Calculated properties

With linear response in PBEsol, we obtain for LaPdTl (space group P-62m) a dimensionless e-ph coupling constant of 0.64.
With r²SCAN, we obtain for trigonal zirconium tantalum carbide (ZrTa5C6) (space group #164) (biaxial ε∥ = -3%, (0001) plane) a volume of 11 A^3/atom.
Calculations on monoclinic iron vanadium oxide (FeVO4) (space group #13) with GGA-PBE yield a largest site-resolved magnetic moment of 3.53 Bohr magnetons, a μ0M of 0.00 T and an energy of the lowest non-ferromagnetic order relative to the ferromagnetic state of -70 meV per magnetic atom. Experiment gives FeVO4 (P-1) an ordered moment of 4.51 μB (for Fe, the largest of three sites, along the ellipse's major axis, at 2 K, by neutron diffraction).
With PBEsol+DMFT at 600 K with a fixed double counting, we obtain for orthorhombic Co-Ga compound Co5Ga3 (space group #55) (double counting: fixed, kelvin: 600) a magnetic-ion PDOS normalized to the total DOS at the poorer DMFT gap edge (0 when the gap is absent or determined by a wide band) of 0.0 %.
With GGA-PBE, we obtain for tetragonal Pt-Ga compound Pt3Ga (space group #140) a crystal density of 17.71 g/cm3, a formation energy ΔEcp relative to the most competing phases of 2 meV per atom, an E_coh per atom of 5.25 eV per atom and an electronic DOS g(EF) of 0.58 per eV per atom.
Calculations on LiBH4 (space group F-43m) with r²SCAN yield a ΔEf of -0.3 eV per atom. Measurements on LiBH4 (Pnma) find a formation enthalpy of -186.6 kJ/mol (298 K).
With PBE+D3(BJ), we obtain for a sheet of rhombohedral TlGaSeTe (space group #160) (4-layer-thick film) an energy of cleavage of 0.4 J/m2.
With HSE, we obtain for hexagonal calcium copper zinc antimonide (Ca2CuZn2Sb3) (space group #194) a calculated direct gap Eg^dir of 0.24 eV, a crystal density of 5.32 g/cm3 and a formation energy ΔEcp relative to the most competing phases of -2 meV per atom.